Calculations on rubidium aluminate (space group #122) with AM05 yield an average volume per atom of 16 Å3/atom. When RbAlO2 (Fd-3m) is measured, the volume is 15.47 Å³/atom (diffraction).
With HSE06, we obtain for Cs7Fe2O8 (space group #14) a magnitude of the largest Fe magnetic moment within atomic spheres of 3.04 Bohr magnetons and a magnitude of the largest O magnetic moment within atomic spheres of 0.13 Bohr magnetons.
With PBE0, we obtain for Y_Ge-N_O in α-quartz germania (remark: N_O–Y_Ge(+3) can rearrange into a lower defect; N_O–Y_Ge(+3) may not be converged; N_O–Y_Ge can rearrange into a lower defect; a lower state of N_O–Y_Ge(+3) may be missing; the host may rearrange around N_O(+2); Y_Ge can rearrange into a lower defect; the host may rearrange around Y_Ge(+1)) a binding energy of the complex (positive means attraction) for N_O²⁺ + Y_Ge⁺ ⇌ (N_O-Y_Ge)³⁺ of 2.48 eV.
Calculations on CuSF (space group P-1) with r2SCAN yield a formation energy relative to the convex hull of 50 meV per atom, an atomization energy per atom of 3.54 eV atom⁻¹ and a density of 4.49 g/cm^3.
With r2SCAN, we obtain for Mg3VIr4 (space group #123) an electronic DOS at the Fermi energy of 0.27 per eV per atom.
Calculations on CsGa7 (space group R-3m) with HSE06+SOC yield an a-axis electrical conductivity per relaxation time σ/τ of the undoped material at 300 K of 190 ×10¹⁸ per Ω m s, an a-axis electrical conductivity per relaxation time σ/τ of the undoped material at 600 K of 180 ×10¹⁸ per Ω m s, an a-axis electrical conductivity per relaxation time σ/τ of the undoped material at 900 K of 170 ×10¹⁸ per Ω m s, an intrinsic electrical conductivity in the c direction divided by the relaxation time at 300 K of 23 ×10¹⁸ per Ω m s, an intrinsic electrical conductivity in the c direction divided by the relaxation time at 600 K of 19 ×10¹⁸ per Ω m s and an intrinsic electrical conductivity in the c direction divided by the relaxation time at 900 K of 17 ×10¹⁸ per Ω m s.
Calculations on LiZn3Sc2S6 (space group R3m) with r2SCAN+rVV10 yield a density of 3.62 g/cm^3, an atomization energy per atom of 4.30 eV atom⁻¹ and a D(E_F) of 0.136 per eV per atom.
Calculations on Hf2CrNi9 (space group #123) with r2SCAN yield a ħω_p of 2.57 eV, a root mean square (RMS) electron velocity on the Fermi surface of 2.06 ×10⁵ m/s, an electrical resistivity times electron MFP of 25.4 ×10⁻¹⁶ Ω m², a min. plasma freq. of 2.14 eV, an ω_p,max of 2.77 eV and a ρ × λ (best axis) of 20.2 ×10⁻¹⁶ Ω m².
With r2SCAN, we obtain for TlNiUS3 (space group #63) an electronic DOS at the Fermi energy of 0.27 per eV per atom.
Calculations on zinc bromide (space group #142) (at 300 K) with r2SCAN+rVV10 yield a lattice thermal conductivity of 0.51 W/(m K), a lattice contribution to thermal conductivity in the isotopically pure limit of 0.51 W/(m K), a lattice contribution to the thermal conductivity with 100 nm grains of 0.45 W/(m K), a lattice heat diffusivity of 0.37 mm²/s, a C_V of 1.39 MJ/(m³ K) and an anharmonic phonon linewidth as a percentage of phonon frequency (weighted by heat capacity) of 2.5.
Calculations on K8I3BrCl4 (space group #166) with r2SCAN+rVV10 yield a calculated band gap E_g of 4.5 eV.
With r2SCAN, we obtain for a (100) slab of WAgCu (space group #107) (10.9 Å film) a mean nearest-neighbour (NN) spacing of 2.581 Å, a film thickness measured between the outermost atomic centers of 9.670 Å and a min. internuclear distance of 2.420 Å.
With vdW-DF, we obtain for TiTaNiAl5 (space group #123) (remark: doubtful: it includes the strain energy of another functional's geometry) a formation energy of -0.2 eV atom⁻¹.
With r2SCAN+rVV10, we obtain for Rb2Gd2Te3S (space group #156) an average atomic basin volume of rubidium from Bader analysis of 29.1 Å^3, an average atomic basin volume of gadolinium from Bader analysis of 18.6 Å^3, an average atomic basin volume of tellurium from Bader analysis of 47.8 Å^3 and an average atomic basin volume of sulfur from Bader analysis of 36.6 Å^3.
Calculations on a (01-15) slab of LaInPO (space group #166) (top layer O, then In) with r2SCAN yield an energy of the lowest unoccupied surface state below the CBM of 0.36 eV and an isotropic surface stress f (tensile positive) of 0.4 N/m.
Calculations on a (010) slab of CeRuSn (space group #12) (4.8 Å film) with r2SCAN yield a density of states within about 0.2 eV of the Fermi energy of 1.016 states/eV per atom.